DFT results

| crystal | space group | theory | result | measured |
|---|---|---|---|---|
| HfCuSiAs | P4/nmm | r2SCAN meta-GGA | mean linear thermal expansivity at 1000 K 11.6 ×10⁻⁶ K⁻¹; mean linear thermal expansivity at 1300 K 11.7 ×10⁻⁶ K⁻¹ | - |
| B₁₃C₂ | R3̄m | r2SCAN meta-GGA | mean linear thermal expansivity at 100 K 0.0 ×10⁻⁶ K⁻¹; mean linear thermal expansivity at 200 K 0.8 ×10⁻⁶ K⁻¹; mean linear thermal expansivity at room temperature 2.3 ×10⁻⁶ K⁻¹; mean linear thermal expansivity at 400 K 3.5 ×10⁻⁶ K⁻¹; mean linear thermal expansivity at 500 K 4.4 ×10⁻⁶ K⁻¹; mean linear thermal expansivity at 700 K 5.3 ×10⁻⁶ K⁻¹ | linear thermal expansion coefficient 4.4 10⁻⁶/K (along c, 293 to 708 K, X-ray diffraction) |